First-principles data

| crystal | symmetry | case | experiment | theory | remark | result |
|---|---|---|---|---|---|---|
| Ba3Po2Se | P-3m1 | - | - | r²SCAN+rVV10 | - | mean atomic volume 42.2 A^3/atom |
| Ca2WMoO6 | C2/m | - | - | r²SCAN+U | - | average volume of calcium atoms by Bader partitioning 11.9 Å3; average volume of tungsten atoms by Bader partitioning 9.5 Å3; average volume of molybdenum atoms by Bader partitioning 12.1 Å3; average volume of oxygen atoms by Bader partitioning 12.9 Å3 |
| Y3CuGeSe7 | P63 | p-type carriers | - | HSE06 + SOC | - | peak τ-scaled power factor σS²/τ at room temperature under the constraint abs(S) ≥ 100 μV K⁻¹ 4.0 ×10¹⁰ W/(m K² s) |
| Na2CaGeCl6 | R3 | ε_biax = -0.75% in the (0001) plane | - | HSE06+BSE | - | electron–hole binding energy of the lowest direct excitonic state 0.916 eV; excitation energy of the lowest-lying bright excitonic state 4.229 eV; index of refraction n at a wavelength of 589 nm accounting for electron-hole attraction 2.009 |
| HfPd6Au2 | C2/m | - | - | r2SCAN | - | imaginary part of the interband dielectric function at 0.5 eV 72; imaginary part of the interband dielectric function at 0.75 eV 62; imaginary part of the interband dielectric function at 1 eV 42; imaginary part of the interband dielectric function at 1.25 eV 35; imaginary part of the interband dielectric function at 1.5 eV 32; imaginary part of the interband dielectric function at 2 eV 21 |
| La4GePSe2 | P2/m | - | - | r²SCAN+rVV10 | - | bare Drude plasma energy 3.23 eV; lowest plasmon energy 0.90 eV; width of the transparent window on the high-energy side of the plasmon 0.00 eV; α_s (opaque sample) 67 %; VLT (10 nm film) 56 %; width of the energy range where the principal components of Re ε differ in sign 0.00 eV |
| Co2FeAl | Fm-3m | -1.2% uniaxial strain along [001] | - | SevenNet-l3i5 (machine-learned potential) | - | minimum optical phonon frequency ω_min at the Γ point (imaginary modes negative) 188.0 cm⁻¹ |
| PtAu2Sn4 | C2/m | 119Sn Mössbauer effect | - | r2SCAN | - | ⟨δ⟩ relative to CaSnO3 or SnO2 2.20 mm/s |
| C2H8N4O3 | P21/c | at 2 GPa | - | r²SCAN+D3(BJ) | - | longest H–X distance (X = first-shell neighbor) 1.032 Å; relative volume change -7.920 % |
| IrAgCu2Al4 | P3m1 | +0.8% uniaxial deformation along [0001] | - | MACE-MPA-0 (machine-learned potential) | - | ΔE vs. the undeformed cell 0.543 meV atom⁻¹; σ_uniaxial (tensile > 0) 1.393 GPa |
| TiO2(100) [P42/mnm] grown on rhombohedral ZnPtF6(11-20) | - | - | - | r²SCAN+rVV10 | - | work of separation (WoS) 0.81 J/m2; shortest distance across the interface 1.90 Å; dipole potential step across the interface -0.48 eV |
| CuZnNiF6 | P42nm | - | - | r²SCAN+U | - | size of the Zn NMR quadrupolar coupling C_Q 9.62 MHz; highest NQR transition frequency for Zn 2.61 MHz; V_zz at the Ni nucleus -3.91 ×10²¹ V/m²; asymmetry parameter of the electric field gradient at Ni 0.02; size of the Ni NMR quadrupolar coupling C_Q 15.3 MHz; highest NQR transition frequency for Ni 7.65 MHz |
| Y2Cu4GaSi3 | P-4m2 | - | - | r2SCAN | - | per-atom electron population of the occupied Ga(4p) states 2.5; occupied Ga 4p band centre relative to E_F -3.86 eV; per-atom electron population of the occupied Si(3p) states 3.3; occupied Si 3p band centre relative to E_F -3.43 eV |
| Mg2Cd3TeS4 | I-4m2 | N on Te's site, in the growth that favours it most | - | r²SCAN+rVV10 with HSE06 band edges | further charges may be stable | formation energy in the 0 charge state with the Fermi level at the valence band maximum 2.92 eV; formation energy in the -1 charge state with the Fermi level at the valence band maximum 3.22 eV |
| K2Cd3F8 | C2/m | - | - | r²SCAN shifted to the HSE06 gap | - | 589 nm index of refraction with vibration direction approximately normal to (100) 1.43; refractive index (589 nm, 3° from c) 1.45; n_b(589 nm) 1.45 |
| SmBi2O4I | P4/mmm | - | - | HSE06 | 4f levels left out | calculated E_g^dir 2.57 eV |
| Ni2CoSb | P4/mmm | - | - | r2SCAN | - | DOS(E_F) (with SOC) 0.33 per eV per atom |
| Y3PdSn3Ge2 | P-62m | - | - | r2SCAN | - | width of the energy range where the principal components of Re ε differ in sign 0.00 eV; mean interband ε″ (800–2500 nm) 37 |
| LaGeTeO6 | P312 | - | - | r2SCAN | - | mean atomic volume 13.7 A^3/atom |
| Sr3Pt | Cmcm | - | - | r²SCAN+rVV10 | - | calculated band gap of the monolayer 0.00 eV |
| Ba3Ce2UP6 | C2/m | - | - | r²SCAN+rVV10 | - | per-atom electron population of the occupied Ba(5p) states 6.0; occupied Ba 5p band centre relative to E_F -13.13 eV; per-atom electron population of the occupied Ce(5d) states 2.1; per-atom electron population of the occupied Ce(4f) states 1.0; occupied Ce 4f band centre relative to E_F -0.56 eV; per-atom electron population of the occupied U(6d) states 2.8 |
| A-type yttria | - | ε_biax = +0.8% in the (0001) plane | unstrained Y2O3 (bixbyite, Ia-3): band gap = 5.5 eV | DD-r²SCANH | - | calculated lowest direct bandgap 7.107 eV |
| LuSbO4 | Cmmm | - | - | r2SCAN | - | calculated lowest direct bandgap 1.976 eV |
| scheelite LuNbO4 | I41/a | - | - | PBEsol | - | direction-averaged hole mass m_h (harmonic mean) 1.920 mₑ |
| AcBiTiO6 | P-31c | - | - | r2SCAN | - | electron density-of-states effective mass 0.94 mₑ; N_C (300 K) 2.3e+19 per cm³; energy separation to the next conduction band 0.00 eV; valence-band hole effective mass 6.0 mₑ; density-of-states mass m_d* for holes 13 mₑ; effective density of states in the valence band at room temperature 1.2e+21 per cm³ |
| indium disilicate | Fd-3m | under biaxial strain of +2% in the (001) plane, other dimensions fixed | - | r2SCAN | - | mean in-plane normal stress in the tension-positive convention 11.36 GPa |
| Rb4OsN3 | P-1 | - | - | r²SCAN+rVV10 | - | m_h* at 11° from [110] 37 mₑ; m_h* at 14° from [1−10] 50 mₑ |
| TiZnSb | P4/nmm | - | - | r2SCAN | - | absorption cross section per unit volume of a small sphere in water from 400 to 700 nm 9.2 μm²/μm³; absorption cross section per unit volume of a small sphere in water from 700 to 1350 nm 3.2 μm²/μm³ |
| Ca3AlN3 | P21/c | calculated at 600 K | - | r2SCAN | - | lattice thermal conductivity κ_L in the a direction 2.1 W/m-K; κ_ph ∥ b 2.0 W/m-K; κ_L along c 2.1 W/m-K |
| YZnGa5 | P4/mmm | - | - | r2SCAN | - | per-atom electron population of the occupied Ga(4p) states 2.1; occupied Ga 4p band centre relative to E_F -3.68 eV |
| BaMg2 | P63/mmc | - | - | r2SCAN | - | reflectivity at 450 nm 57 %; reflectivity at 550 nm 59 %; reflectivity at 633 nm 67 %; reflectivity at 650 nm 69 % |
| BaAg2O2 | I41/amd | silver vacancy defect | - | HSE06 | - | (+1/0) level relative to the valence band maximum 0.24 eV; donor ionization energy (+1/0) 2.82 eV; acceptor ionization energy (0/-1) 0.40 eV; (0/-1) level's depth below the conduction band minimum 2.66 eV |